Computed values

Bi3 O11 Os2 Re1 in #48 / r2SCAN meta-GGA / bulk elastic modulus: 176 GPa
Hf1 Mn1 Nb2 in #71 / r2SCAN meta-GGA / bulk elastic modulus: 171 GPa
Ba1 In1 Mg2 Zn1 in #107 / r2SCAN meta-GGA / bulk elastic modulus: 36 GPa
Ca1 Ga2 O6 Ti1 in #146 / DFT (PBEsol) / bulk elastic modulus: 175 GPa
Al2 Cu1 Sr1 in #63 / r2SCAN meta-GGA / bulk elastic modulus: 53 GPa
Al2 Mg1 Zr2 in #127 / r2SCAN meta-GGA / bulk elastic modulus: 95 GPa
SrTiTeO6 in P-31c / r2SCAN meta-GGA / bulk elastic modulus: 103 GPa
Au1 P1 S2 in #8 / r²SCAN+rVV10 / bulk elastic modulus: 36 GPa
Ni9 Sn1 Zr2 in #123 / r2SCAN meta-GGA / bulk elastic modulus: 187 GPa
PtC4O2N2H10Cl2 in P-1 / r²SCAN+rVV10 / bulk elastic modulus: 15 GPa
Hf3 Ir2 Ru4 Zr3 in #51, 2 + 2 superlattice / DFT (PBEsol) / bulk elastic modulus: 207 GPa
Au4 Cu1 Ti1 in #38, 1 + 1 superlattice / EAM (force field) / bulk elastic modulus: 145 GPa
Ca4 P2 Te1 in #122 / r²SCAN+rVV10 / bulk elastic modulus: 48 GPa
Mo2 Nb2 Ta1 in #139 / r2SCAN meta-GGA / bulk elastic modulus: 217 GPa
alpha-tungsten monocarbide / MS2 / bulk elastic modulus: 413 GPa; vs experiment: bulk modulus = 397 GPa (powder, synchrotron XRD in a diamond anvil cell)
Ge10 Rh4 Y5 in #127 / r2SCAN meta-GGA / bulk elastic modulus: 116 GPa
Zn3SSeTe in Imm2 / PET-OMat-S (machine-learned potential) / bulk elastic modulus: 54 GPa
Al4 Cu1 Ir2 Ni1 in #21 / DFT (PBEsol) / bulk elastic modulus: 194 GPa
Be5 Hg3 Te10 Zn2 in #122 / r2SCAN meta-GGA / bulk elastic modulus: 51 GPa
Co2 Ge2 Y1 in #139 / r2SCAN meta-GGA / bulk elastic modulus: 123 GPa
Ag1 Au2 Sr1 Zn1 in #119 / r2SCAN meta-GGA / bulk elastic modulus: 70 GPa
Ca5 Sr1 Te6 in #12 / PET-MAD-S 1.6 (machine-learned potential) / bulk elastic modulus: 40 GPa
MgGeAs2 (magnesium germanium diarsenide) in #115 / r2SCAN meta-GGA / bulk elastic modulus: 60 GPa
hexagonal La(OH)3 in P63/m / r2SCAN meta-GGA / bulk elastic modulus: 64 GPa